DFT results

crystal & space group & case & measured & functional & average volume per atom [Å³/atom] \\
\hline
BaMgO$_{2}$ & P3$_{1}$21, no. 152 & - & - & r2SCAN+rVV10 & 16.8 \\
Ba4Cu3Ga & Pmm2 & - & - & r²SCAN & 32.5 \\
lutetium disilicide & I4$_{1}$/amd, no. 141 & - & LuSi2 (P6/mmm): volume 16.44 Å³/atom (diffraction) & r2SCAN+D3(BJ) & 17.9 \\
Cd$_{2}$SnS$_{3}$ & P$\bar{3}$m1, no. 164 & - & - & r2SCANh & 21.6 \\
BaSr$_{3}$S$_{4}$ & P4/mmm, no. 123 & - & - & PET-OMat-S (machine-learned potential) & 29.5 \\
TiRhAuZn & P4mm, no. 99 & - & - & r²SCAN & 15.2 \\
YAu$_{3}$As$_{2}$ & C2/m, no. 12 & - & - & PET-OMAD-S (machine-learned potential) & 19.7 \\
α-Sr2VO4 & I4/mmm & - & volume 13.22 Å³/atom (diffraction) & r²SCAN & 13.1 \\
Zr$_{5}$MnZn$_{4}$ & P4/mmm, no. 123 & - & - & r²SCAN & 18.5 \\
Li$_{2}$HgGeTe$_{4}$ & I$\bar{4}$2m, no. 121 & - & - & r²SCAN & 31.2 \\
Hf$_{2}$TiNi$_{4}$Ge$_{4}$ & Immm, no. 71 & uniaxial [010] strain of +1.6% & - & PBEsol & 14.3 \\
HfMnRu2 & Fm-3m & - & - & r²SCAN & 15.3 \\
Sr$_{7}$Y$_{6}$SeF$_{30}$ & R$\bar{3}$, no. 148 & - & - & r²SCAN & 13.5 \\
Na$_{2}$LiAg$_{3}$C$_{6}$ & R32, no. 155 & uniaxial [11$\bar{2}$0] strain of +2.25% & - & PBEsol & 19.7 \\
RuRhCuSi & F$\bar{4}$3m, no. 216 & - & - & r²SCAN & 12.4 \\
LiSbO$_{2}$ & Pbcn, no. 60 & - & - & r2SCAN+rVV10 & 14.9 \\